We ran r²SCAN+rVV10 on Ca2ThNpAs4 (P2/m) and found that its net magnetic moment μ is 0.00 Bohr magnetons per atom.
When NiPtCu (Imm2) is calculated with DFT (r2SCAN), the net magnetic moment μ is 0.38 Bohr magnetons per atom.
When Li2MnTeO6 (R3) (spins parallel) is calculated with PBEsol+U, the net magnetic moment μ is 0.30 Bohr magnetons per atom.
We ran DFT (r2SCAN) on TlPdGaF6 (P312) and found that its net magnetic moment μ is 0.00 Bohr magnetons per atom.
We ran optPBE-vdW on WCo3Al2(1 1 0) surface (P4/mmm) (3.9 Å film) and found that its net magnetic moment μ is 0.29 Bohr magnetons per atom.
When Fe2Ru4InGa (P4/mmm) is calculated with DFT (LDA), the net magnetic moment μ is 0.75 Bohr magnetons per atom.
As measured, CuAs2O4 (P42/mbc) has a net moment of 0.15 μB/atom (at 1.85 K, by SQUID magnetometry, on randomly oriented crystals). We ran r²SCAN0 on trippkeite copper(II) metaarsenite and found that its net magnetic moment μ is 0.14 Bohr magnetons per atom.
When NaPuCO5 (P6_3/mmc) (+3.6% biaxial strain in the (11-20) plane) is calculated with hybrid DFT (HSE06), the net magnetic moment μ is 0.38 Bohr magnetons per atom.
When Rh3Pt5Zn4 (P4/mmm) is calculated with DFT (r2SCAN), the net magnetic moment μ is 0.00 Bohr magnetons per atom.
We ran r²SCAN+U on Ba4NiTa10O30 (C2) and found that its net magnetic moment μ is 0.04 Bohr magnetons per atom.
When PtCu2Zn (P4/mmm) is calculated with r²SCAN+rVV10, the net magnetic moment μ is 0.00 Bohr magnetons per atom.
We ran r²SCAN+rVV10 on BaCoGa (P4/nmm) and found that its net magnetic moment μ is 0.14 Bohr magnetons per atom.